When Au2RhSc (I4/mmm, No. 139) is calculated with HSE06, the calculated band gap is 0.00 eV.
We ran HSE06 on CrLiCs2I6 (P-3m1, No. 164) and found that its calculated band gap is 1.93 eV.
When Sn3GaIn3 (P-1, No. 2) is calculated with HSE06, the calculated band gap is 0.00 eV.
We ran PBEsol+DMFT on WMnAl2O8 (Cmmm, No. 65) and found that its calculated band gap is 1.76 eV.
We ran r2SCAN+rVV10 on PbSe2 (Pa-3, No. 205) and found that its calculated band gap is 0.54 eV.
We ran HSE06 on V2Ag2MgBaO8 (P-3, No. 147) (+1.5% uniaxial strain along [1-100]) and found that its calculated band gap is 4.33 eV.
We ran HSE06 on VSiC2 (P3m1) (+1% uniaxial strain along [11-20], other dimensions held) and found that its calculated band gap is 0.00 eV.
We ran HSE06 on PuAgCsCl5 (C2/c, No. 15) and found that its calculated band gap is 3.46 eV.
We ran CAM-B3LYP on Al2GaInP4 (I-4, No. 82) and found that its calculated band gap is 5.03 eV.
When Tb10In3Sb3 (P-62m) (no spin) is calculated with r2SCAN+rVV10 (remark: 4f levels left out), the calculated band gap is 0.00 eV.
Experimentally, unstrained TaNO (P21/c) has a band gap of 2.5 eV (approximate value). We ran SG4 on baddeleyite-type TaNO (+0.8% biaxial strain in the (010) plane) and found that its calculated band gap is 1.94 eV.
We ran DD-r2SCANH on YGaI2Cl2 (P-1) (+1% biaxial strain in the (001) plane) and found that its calculated band gap is 3.46 eV.
We ran HSE06 on Ga3Rh4Ge (P4/mmm, No. 123) and found that its calculated band gap is 0.00 eV.
In experiments on GeSe (Pnma), the band gap is 1.0 eV (single crystal, optical absorption). We ran HSE06 on GeSe (Cmcm) and found that its calculated band gap is 0.00 eV.
We ran HSE06 on TcCaO4 (I41/a, No. 88) and found that its calculated band gap is 1.76 eV.
When Zr2CaTeO8 (Cmmm, No. 65) (+1.5% biaxial strain in the (001) plane) is calculated with HSE06, the calculated band gap is 3.84 eV.
In experiments on In0.5Ga0.5As (alloy, F-43m), the band gap is 0.72 eV (polycrystal, 300 K, direct, n = 5e16 to 2.5e18 cm-3, photoconductivity). When ordered In0.5Ga0.5As (Fd-3m, No. 227) is calculated with LDA, the calculated band gap is 0.00 eV.
In the lab, RbCl (Fm-3m) shows a band gap of 8.2 eV (NaCl type). When rock-salt RbCl (Fm-3m) is calculated with HSE06, the calculated band gap is 6.35 eV.
When Y3RhAgPdGa3 (P-6) (-0.75% uniaxial strain along [11-20]) is calculated with HSE06, the calculated band gap is 0.00 eV.
We ran TASK on Sb4SSe3Te2 (R3m, No. 160) and found that its calculated band gap is 0.71 eV.
We ran HSE06 on AuSc4S2 (Cmcm, No. 63) and found that its calculated band gap is 0.00 eV.
When V3Ru (Cmcm) is calculated with HSE06, the calculated band gap is 0.00 eV.
We ran AM05 on Ti2Te (P63/mmc, No. 194) and found that its calculated band gap is 0.00 eV.
We ran HISS on Au2Pt (Cmcm, No. 63) and found that its calculated band gap is 0.00 eV.
When TbPSe4 (P-1, No. 2) is calculated with HSE06 (remark: 4f levels left out), the calculated band gap is 1.98 eV.
We ran HSE06 on the (110) facet of ZnRh2Ge (Fm-3m, No. 225) (6.3 Å film) and found that its calculated band gap is 0.00 eV.
We ran BEEF-vdW on a sheet of Ge2PtS2Te2 (C2/m) (3 layers) and found that its calculated band gap is 0.48 eV.
When LiCo2O4 (P2/m) is calculated with HSE06, the calculated band gap is 2.40 eV.
We ran HSEsol on In2Be15Mg7Te24 (P1, No. 1) and found that its calculated band gap is 0.86 eV.
When SeOH2 (Pca21, No. 29) is calculated with r2SCAN+D3(BJ), the calculated band gap is 2.38 eV.
We ran r2SCAN on RhSrRbF6 (P312, No. 149) and found that its calculated band gap is 2.55 eV.
When C2N4O4Te3 (C2/c, No. 15) (at 1.5 GPa) is calculated with rVV10, the calculated band gap is 0.20 eV.